{"compound": "La4Mg3", "space_group": "Cmmm, No. 65", "system": "neutral Vac_La (14-fold site), 28 atoms/cell", "method": "optB88-vdW", "density of states within about 0.4 eV of the Fermi level [states/eV per atom]": 1.384}
{"compound": "platinum", "space_group": "Fm-3m, No. 225", "method": "r2SCAN", "elastic constant C44 [GPa]": 58.94, "Poisson's ratio (Hill average)": 0.410, "longitudinal speed of sound in a polycrystal [km/s]": 4.035, "transverse speed of sound in a polycrystal [km/s]": 1.578, "elastic Debye temperature [K]": 214.4, "measured": "C44 76.5 GPa (single crystal, 300 K), Poisson's ratio 0.377 (293 K), longitudinal speed of sound 4080 m/s (fcc, 293 K), transverse speed of sound 1.67 km/s (298 K), Debye temperature 240 K (calorimetric, low-temperature limit)"}
{"compound": "Gd2BaSi3O10", "space_group": "P21/m, No. 11", "method": "r2SCAN", "energy above hull [meV/atom]": 4, "cohesive energy [eV/atom]": 6.67, "density [g/cm³]": 5.20}
{"compound": "PtFrCl5F", "space_group": "Cm, No. 8", "method": "PET-MAD-S 1.6 (machine-learned potential)", "remark": "doubtful", "volume [Å³ per atom]": 27.1}
{"compound": "CuYBaTe2Se", "space_group": "Cmcm, No. 63", "system": "Mg_Y, in the growth environment that most promotes this defect", "method": "r2SCAN+rVV10 with HSE06 band edges", "formation energy with Fermi level at valence band top (charge 0) [eV]": 1.05, "formation energy with Fermi level at valence band top (charge -1) [eV]": 1.08}
{"compound": "Na7Al3O8", "space_group": "P-1", "method": "r2SCAN+rVV10", "formation energy [eV per atom]": -2.40}
{"compound": "TaNbN", "space_group": "Cm", "method": "r2SCAN", "lattice constant a [Å]": 5.299, "lattice constant b [Å]": 9.181, "lattice constant c [Å]": 4.956, "density [g/cm³]": 11.90, "mean distance to the nearest neighbour [Å]": 2.152, "β of the conventional cell [°]": 90.01}
{"compound": "GaCo2Mg", "space_group": "P4/mmm, No. 123", "method": "r2SCAN", "unscreened plasma energy of free electrons [eV]": 3.71, "lowest plasmon [eV]": 16.11, "sunlight absorbed by an opaque piece [%]": 46, "daylight through a 10 nm film [%]": 23, "mean interband ε2 from 800 to 2500 nm": 23}
{"compound": "NiHfGe", "space_group": "F-43m, No. 216", "method": "r2SCAN", "strongest Raman line [cm-1]": 198, "strongest Raman line percent of area": 55, "strongest Raman line efficiency [×10⁻⁹ per cm per sr]": 2500, "total Raman efficiency [×10⁻⁹ per cm per sr]": 4500, "mean electronic permittivity": 17.65}
{"compound": "HZO", "space_group": "Pc, No. 7", "system": "diffusion of interstitial Pt, ordered ferroelectric, q=+2", "method": "HSE06", "migration barrier (along [1 0 0]) [eV]": 2.28}
{"compound": "Ca3Cu4Si4", "space_group": "Immm", "method": "isotropic Eliashberg theory in r2SCAN", "superconducting temperature by isotropic Eliashberg theory in r2SCAN [K]": 0.1}
{"compound": "LiAgCuBr4", "space_group": "Imma", "method": "r2SCAN+U+rVV10", "states at the Fermi level [per eV per atom]": 0.090}